DFT results

With r2SCAN+rVV10 with independent particles and HSE06's gap, we obtain for K5AuAs2 in P6_3/mmc an independent-particle electronic dielectric constant of 6.10, a polarization-dependent absorption edge shift of 0.08 eV and an α(589 nm) of 6.98 per μm.
Calculations on Os2TiGe in Fm-3m with r2SCAN yield a calculated Eg of 0.00 eV.
With PBEsol+DMFT at 600 K with U = 5 eV, paramagnetic, we obtain for ZrMoBr2Cl6 in P2 (u: 5.0, double counting: following, kelvin: 600) a DMFT bandgap Eg in the PM phase of 0.0 eV, a DMFT mass enhancement of 4.0, a γ per formula unit (DMFT) of 84.6 mJ/(mol K²), a largest PM-state long-lived site magnetic moment along one axis calculated with DMFT of 1.9 μ_B and a largest unscreened (instantaneous) local moment along one axis within DMFT of 2.28 μ_B.
With PET-OMAD-S (machine-learned potential), we obtain for rock-salt LiI (under an applied pressure of 1 GPa) an average volume per atom of 24.6 A^3/atom. In the lab, LiI (Fm-3m) at ambient pressure shows a volume of 27.00 Å³/atom (diffraction).
With DD-r2SCANH with spin-orbit coupling, we obtain for Li2Mg2W2O9 in P-3c1 an excess of the smallest direct bandgap over the fundamental bandgap at the DD-r2SCANH level of 0.07 eV.
With r2SCAN+rVV10, we obtain for TlAuS in Cmcm an average volume per atom of 26.0 A^3/atom.
Calculations on Li2Zn3Mo4N8 in P-3m1 with r2SCAN yield an average volume per atom of 9.6 A^3/atom.
With PBEsol, we obtain for rock-salt CdO (under an applied pressure of 2 GPa) (remark: doubtful) a N(E) within ~0.2 eV of EF of 0.044 states/eV per atom.